Simulation summary

Formula & Symmetry & System & Theory & Cell volume per atom [Å³ per atom] & lab value \\
\hline
rock-salt NaH & - & - & DFT (PBE) & 14.1 & volume 14.53 Å³/atom (diffraction) \\
Sr$_2$La$_3$Sb$_3$As & P6$_3$/mcm & - & r2SCAN meta-GGA & 32.6 & - \\
Hg$_4$Se$_2$TeS & P3m1 & superlattice, 1/1 stacking & Stillinger-Weber (force field) & 28.6 & - \\
La$_5$NiSn$_2$ & Fmmm & - & r2SCAN meta-GGA & 31.4 & - \\
KPbF$_3$ & R3c & - & r2SCAN+rVV10 & 18.6 & - \\
Ba$_2$InVO$_6$ & Fm$\bar{3}$m & - & SevenNet-l3i5 (machine-learned potential) & 14.0 & - \\
LaY4Pd3 & P4/mmm & - & r2SCAN meta-GGA & 25.0 & - \\
Fe$_2$In$_3$Ga$_3$S$_{12}$ & P6$_3$ & - & r2SCAN meta-GGA & 22.2 & - \\
IrAl$_3$ & P6$_3$/mmc & - & DFT (PBE) & 15.5 & - \\
BeO & I4/m & - & r2SCAN meta-GGA & 8.0 & BeO (P63mc): volume 6.90 Å³/atom (diffraction) \\
Ni3AgIn2 & P-6m2 & - & MACE-MPA-0 (machine-learned potential) & 17.2 & - \\
Na2AuSn & F-43m & - & optB88-vdW & 22.4 & - \\
Tc2CH & P63/mmc & - & r2SCAN meta-GGA & 8.9 & - \\
β′-CuZn & - & - & DFT-LDA & 11.7 & volume 12.77 Å³/atom (diffraction) \\
MgAl4C4 & R-3m & - & HSE06 hybrid DFT & 11.0 & - \\
GeSiO$_4$ & P2$_1$ & biaxial ε$_∥$ = +2%, (001) plane & DFT-LDA & 14.4 & - \\
KTaO$_3$ & Pm$\bar{3}$m & biaxial ε$_∥$ = -1.2%, (001) plane & PET-OMat-S (machine-learned potential) & 12.8 & unstrained KTaO3 (Pm-3m): volume 12.69 Å³/atom (298 K, diffraction) \\
InGa$_3$Sb$_4$ & P$\bar{4}$m2 & - & DFT-LDA & 29.0 & - \\
GeC$_4$Si$_3$ & P3m1 & P = 20 GPa & CHGNet 0.3.0 (machine-learned potential) & 10.2 & - \\
Na4BaTe2 & R3m & - & r2SCAN+rVV10 & 36.9 & - \\
Li3Ni2Nb3O12 & R3 & - & r2SCAN meta-GGA & 10.1 & - \\
Lu$_4$Ni$_3$ & I$\bar{4}$3d & - & r2SCAN meta-GGA & 19.9 & - \\
ThZrO$_4$ & P$\bar{4}$m2 & - & r2SCAN meta-GGA & 12.8 & - \\
Ba2Pb2Al2O7 & P-3 & - & r2SCAN meta-GGA & 16.9 & - \\
Ti$_2$InGe & P6$_3$/mmc & - & r2SCAN meta-GGA & 19.4 & - \\
NaLiNb$_2$O$_6$ & R3 & - & DFT (PBE) & 12.4 & - \\
Li$_2$WO$_4$·H$_2$O & P2$_1$ & - & r2SCAN+rVV10 & 11.9 & - \\
LaSbOSe$_2$ & P2$_1$/m & - & r2SCAN meta-GGA & 25.0 & - \\
HfOsB & Pnma & - & DFT (PBE) & 13.5 & - \\
Y2CTe & R-3m & - & r2SCAN meta-GGA & 22.4 & - \\
SnTaS$_2$ & P6$_3$/mmc & - & r2SCAN+rVV10 & 20.8 & volume 20.49 Å³/atom (diffraction) \\
AgLaMn$_2$O$_6$ & Imma & - & DFT (PBE) & 12.4 & - \\